First-principles data

| Crystal | Symmetry | Case | observed | Method | Remark | Result |
|---|---|---|---|---|---|---|
| B-type Nd2O3 | C2/m | - | Nd2O3 (P-3m1): bulk modulus = 142 GPa (XRD under pressure) | r²SCAN+U | - | bulk elastic modulus 132 GPa |
| tetragonal Y2RuGa4Ge2 | No. 139 | - | - | r²SCAN | - | reflectance at 450 nm 43 %; reflectance at 550 nm 47 %; reflectance at 633 nm 48 %; reflectance at 650 nm 48 % |
| Sr6Bi3I2Br | C2/m | - | - | r²SCAN+D3(BJ)-ATM | - | relative permittivity εr (electronic contribution, averaged over directions) 6.243; static refractive index n(0) averaged over directions 2.499 |
| P-3m1 CaMg2Sb2(0001) on P-4m2 InGaAs2(100) [zincblende (110)] | - | - | - | r²SCAN+rVV10 | - | ideal work of separation 0.77 J m-2; d_min (film–substrate) 2.56 angstrom; interface dipole -0.77 eV |
| cubic Pd2NiZn | No. 225 | Au replacing Pd, sublattice concentration 1/16 | - | r²SCAN | doubtful: the cells may be in different spin or electronic states, so their differences needn't come from the stated change | substitutional energy 0.26 eV |
| trigonal HfSnS2Te2 | No. 164 | - | - | r²SCAN | - | D(E) averaged from about 0.2 eV below to about 0.2 eV above EF 0.168 states/eV per atom |
| monoclinic Al2TeS2 | No. 9 | - | - | HSE | - | net magnetization 0.00 μB/atom |
| cubic V15Rh | No. 221 | neutral vacancy on the vanadium sublattice (site 1 of 4), 32 atoms per supercell | - | r²SCAN | - | D(E) averaged from about 0.4 eV below to about 0.4 eV above EF 1.258 states/eV per atom |
| trigonal ordered MoS1.75Te0.25 | No. 156 | - | - | DFT-LDA | doubtful: the gap is so narrow that the bands may be crossed or inverted | computed band gap Eg 0.05 eV |
| tetragonal Cs2PaO4 | No. 139 | - | - | r²SCAN | - | molecular-field ordering temperature 287 K; paramagnetic Curie temperature θp 269 K; width of the magnon spectrum 863 meV |
| trigonal ordered Cd2BeS0.5Te2.5 | No. 156 | - | - | GGA-PBEsol | doubtful | relative permittivity εr (electronic contribution, averaged over directions) 8.385; static refractive index n(0) averaged over directions 2.896 |
| monoclinic Mo4Ir5Ge | No. 14 | - | - | r²SCAN | - | density 15.83 g/cm^3; decomposition energy ΔEd (compound minus competing phases) 63 meV atom⁻¹; cohesion energy 6.48 eV/atom; density of states at the Fermi level 0.58 per eV per atom |
| orthorhombic CaMg2Rh | No. 62 | (100) slab, terminated by 2 Mg over Rh | - | r²SCAN | - | E_surf 1.05 J m-2 |
| cubic Rb3AuO (110) on tetragonal CuGaSe2 (110) | - | - | - | r²SCAN+rVV10 | - | ideal work of separation 0.388 J m-2; d_min (film–substrate) 3.41 angstrom |
| hexagonal LaPdPb | No. 189 | - | - | r²SCAN | - | mean imaginary dielectric constant ε₂ due to interband transitions at wavelengths of 800 to 2500 nm 36 |
| Tb3Pt2Ga9 | Immm | - | - | r²SCAN | - | Tb-5d N(EF) per eV per Tb atom 0.52; Pt-5d N(EF) per eV per Pt atom 0.17; Ga-4s N(EF) per eV per Ga atom 0.034; Ga-4p N(EF) per eV per Ga atom 0.16 |